Cs1 H1 O5 Si2 in Pnma, no. 62
functional: r2SCAN + spin-orbit coupling
spin-orbit-induced spin splitting in the valence band: 0.00 meV
valence-band spin-splitting coefficient α: 0.00 eV Å
CB spin splitting: 0.00 meV
conduction-band spin-splitting coefficient α: 0.00 eV Å

Ta-ended ε-TaN-type TaN(0001) with a Cd(0001) overlayer
functional: r2SCAN+rVV10
work of separation (WoS): 3.31 J m⁻²
work of adhesion (capped at twice the metal surface energy): 0.92 J m⁻²
θ_c: 0 °
equilibrium interfacial distance d_0: 2.24 Å

Ce1 O1 in Fm-3m, no. 225
functional: r2SCAN+U
E_form: -3.17 eV per atom

InAlSb2 in P-4m2, interstitial Sb
functional: r2SCAN+rVV10 with HSE06 band edges
remark: further charges may be stable
ZPL position for hole capture by a center of charge -1: 0.66 eV
Franck-Condon shift d_FC for capture of a hole by a center of charge -1: 0.14 eV
average phonon energy ⟨ħω⟩ for hole trapping at a defect of charge -1: 21 meV
lower limit on the Huang–Rhys factor for hole capture by a center of charge -1: 6.6
classical barrier for nonradiative hole capture in charge state -1: 0.49 eV
emission maximum assuming radiative hole capture by a center of charge -1: 0.52 eV

kesterite Cu2ZnGeS4 in I-4, on the r2SCAN structure
functional: PBE0
calculated band gap: 2.57 eV
experiment: band gap = 2.25 eV (single crystal, spectroscopic ellipsometry at room temperature)

Ag5 Au1 Y6 in Cmmm, no. 65
functional: DFT-r2SCAN
4d orbital population per Y atom (occupied states): 2.1
occupied Y 4d band centre relative to E_F: -2.02 eV
4d orbital population per Ag atom (occupied states): 9.7
occupied Ag 4d band centre relative to E_F: -5.24 eV
5d orbital population per Au atom (occupied states): 9.6
occupied Au 5d band centre relative to E_F: -5.03 eV

Al7 Ti1 in Fm-3m, no. 225
functional: DFT-r2SCAN
K_0: 102 GPa

Bi2 C1 La6 in Fm-3m, no. 225
functional: r2SCAN+rVV10
plasma energy ħω_p: 3.34 eV
Fermi-surface rms average of v_F: 3.72 ×10⁵ m/s
bulk resistivity × electron mean free path: 18.5 ×10⁻¹⁶ Ω m²

Li2MnOF3 in P41
functional: r2SCAN+U
net spin moment: 0.57 μ_B/atom

C6H5O3PSn in Cc, no. 9, free carriers (electrons)
functional: HSE06 + spin-orbit coupling
thermopower at 600 K for a doping level of 1e+18 cm⁻³: -744 uV/K
thermopower at 600 K for a doping level of 1e+19 cm⁻³: -545 uV/K
thermopower at 600 K for a doping level of 1e+20 cm⁻³: -347 uV/K
thermopower at 600 K for a doping level of 1e+21 cm⁻³: -150 uV/K

Al3 Ge2 Rh1 Y3 in P-62m, no. 189
functional: DFT-PBEsol
N(E) within ~0.2 eV of E_F: 0.282 states/eV per atom
G_VRH: 73.92 GPa
aggregate Young's modulus Y (VRH): 178.5 GPa
c11: 175.7 GPa
c12: 52.00 GPa
c13: 67.06 GPa

N1 Si3 Ta5(10-12) surface in P63/mcm, no. 193
functional: DFT-r2SCAN
vacuum work function: 4.05 eV